DFT results

When C12H18Fe3N4O18 [P-1, #2] is calculated with HSE06 hybrid DFT, the largest absolute integrated magnetization in any Fe atomic sphere is 3.48 Bohr magnetons.
We ran r2SCAN meta-GGA on a (101)-oriented surface of Ni2UB2C [I4/mmm, #139] (outermost layer Ni, subsurface B and, on the other side, outermost layer U, subsurface Ni) and found that its surface energy γ̄ (mean of top and bottom surfaces) is 2.46 J/m² and its average isotropic surface stress (positive = tensile) is 0.8 N/m.
We ran HSE06 hybrid DFT on N on O's site next to interstitial H in InGaZnO4 [P2/m] (an ordered alloy) (remark: N_O–H_i(+5) may not be converged; N_O(+5) may not be converged) and found that its pair binding energy (Fermi energy at the valence band edge, positive = bound) is -1.66 eV.
We ran r2SCAN meta-GGA on samarium orthoborate (SmBO3) [P-1, #2] (at T = 600 K) and found that its lattice thermal conductivity is 1.8 W/(m·K), its lattice thermal conductivity without isotope scattering is 1.8 W/(m·K), its lattice thermal conductivity at a grain size of 100 nm is 1.6 W/(m·K), its phonon thermal diffusivity D_ph is 0.59 mm²/s, its volumetric heat capacity at constant volume is 3.01 MJ/(m³ K) and its anharmonic phonon line width in % of frequency (heat-capacity-weighted average) is 5.3.
When AlMg2B4O [R-3m, #166] (spin-orbit: if heavy) is calculated with phonons alone in r2SCAN, at 300 K, the phonon contribution to the electrical resistivity at 300 K at the r2SCAN level, with any spin-orbit coupling (SOC) correction included is 5.17 micro-ohm cm and the electron mean free path λ at 300 K (r2SCAN, with any SOC correction) is 75.5 nm.
We ran r2SCAN meta-GGA on BaCoN3 [C2/m] and found that its C44 is 6.9 GPa, its C55 is 14.2 GPa, its C66 is 6.2 GPa, its C15 is -2.9 GPa, its C25 is -1.1 GPa and its C35 is 2.9 GPa.
When Pb(001) on ZrN(001) (rock salt structure) is calculated with r2SCAN+rVV10, the work of separation (WoS) is 1.21 J/m², the W_ad (capped at 2γ_metal) is 0.93 J/m², the contact angle is 0 ° and the film–substrate separation is 2.95 Å.
We ran TASK on GaHg2AuSe3S [Cm, #8] and found that its calculated direct gap E_g,dir is 0.497 eV.
We ran r2SCAN and HSE06 on PuSrO4 [C2/m, #12] and found that its optical permittivity ε_opt is 6.05, its lattice contribution to the static dielectric constant is 8.49, its refraction index is 2.46, its double refraction is 0.636, its normal-incidence reflectivity from ε_∞ is 0.178 and its clamped-ion polarisability is 12.2 Å³ per formula unit.
When SnAuAg [R-3m, #166] is calculated with r2SCAN meta-GGA, the ρλ product along the least favorable axis is 23.1 ×10⁻¹⁶ Ω m².
We ran DD-RSH-CAM on the Cr_{i} defect in zinc telluride (ZnTe) and found that its zero-phonon line for electron capture in charge state +2 is 2.34 eV, its d_FC (electron capture, initial charge state +2) is 0.25 eV, its mean phonon energy ħω for electron capture at q = +2 is 19 meV and its luminescence band maximum for radiative capture of an electron by the defect with charge +2 is 2.09 eV.
When Zn3Ti3O [Fd-3m, #227] is calculated with r2SCAN meta-GGA, the interband imaginary permittivity ε″ at 0.5 eV is 92, the interband imaginary permittivity ε″ at 0.75 eV is 45, the interband imaginary permittivity ε″ at 1 eV is 24, the interband imaginary permittivity ε″ at 1.25 eV is 22, the interband imaginary permittivity ε″ at 1.5 eV is 22 and the interband imaginary permittivity ε″ at 2 eV is 18.
We ran r2SCAN+rVV10 shifted to the HSE06 gap on C12H18O7 [P-1, #2] and found that its energy at which direct absorption first reaches 1 per micrometre is 5.56 eV, its calculated absorption onset relative to the band gap is 0.04 eV, its energy at which direct absorption first reaches 10 per micrometre is 7.58 eV, its 589 nm absorption coefficient due to k-conserving transitions is 0.00 per μm and its ideal solar conversion efficiency of a 0.5 micron thick PV cell without phonon-assisted absorption is 0.0 %.
When Cu2ScAs2 [P-3m1, #164] is calculated with r2SCAN meta-GGA, the minimum Cu–As interatomic distance is 2.40 Å and the minimum Sc–As interatomic distance is 2.76 Å.
We ran HSE06 hybrid DFT on a slab model of the (110) surface of NiK2O2 (thickness ~11 Å, Co replacing the outermost Ni atoms) (remark: doubtful: differences from other cells or methods may come from unequal k-meshes, smearings or other settings) and found that its maximum local spin moment is 2.427 Bohr magnetons.
When a (213)-oriented surface of PbTe2 [I4/mcm, #140] is calculated with DFT (PBEsol), the specific surface energy is 0.3 J/m².
We ran GW (G0W0 from r2SCAN) on magnesium aluminium oxide (MgAl2O4) [Cmcm, #63] and found that its calculated VBM–CBM gap is 8.7 eV.
When ZnMg3Se4 [Pmn21, #31] is calculated with r2SCAN+rVV10, the magnetic moment per atom is 0.0 μB/atom.
We ran r2SCAN meta-GGA on MnCuNaSe2S [Cmcm, #63] and found that its principal EFG component V_zz at the Se site is -12.1 ×10²¹ V/m², its η of the EFG at Se is 0.15, its principal EFG component V_zz at the S site is 7.03 ×10²¹ V/m², its η of the EFG at S is 0.62, its magnitude of the S quadrupole coupling constant is 11.8 MHz and its maximum sulfur nuclear quadrupole resonance (NQR) frequency is 6.26 MHz.
When CuAl2-type NiTa2 is calculated with r2SCAN meta-GGA, the resistivity ρ at 300 K is 40 micro-ohm cm.
When La4Co [I41/amd] is calculated with r2SCAN meta-GGA, the g(E_F) is 1.18 per eV per atom.
We ran r2SCAN+rVV10 shifted to the HSE06 gap on C14H12ClNO [Pc, #7] and found that its long-wavelength refractive index is 1.90, its optical permittivity ε_opt is 3.59, its RI at 589 nm is 2.00, its long-wavelength refractive-index anisotropy is 0.600, its Δn(589 nm) is 0.773 and its Abbe number V_d is 9.2.
As measured, BaSi2 (orthorhombic, Pnma) has a highest zone-centre phonon of 486 cm⁻¹ (film, Raman microscopy). We ran HSE06 hybrid DFT on barium silicide (BaSi2) [P4332, #212] (under uniaxial strain of +1.5% in the [001] direction, other dimensions fixed) (remark: without LO-TO splitting) and found that its maximum zone-center phonon frequency (no LO-TO splitting) is 359 cm-1.
We ran r2SCAN meta-GGA on ditin trioxide (Sn2O3) [P21/c, #14] ((001) plane strained biaxially by -1.5%) (remark: without LO-TO splitting) and found that its maximum zone-center phonon frequency (no LO-TO splitting) is 656 cm-1.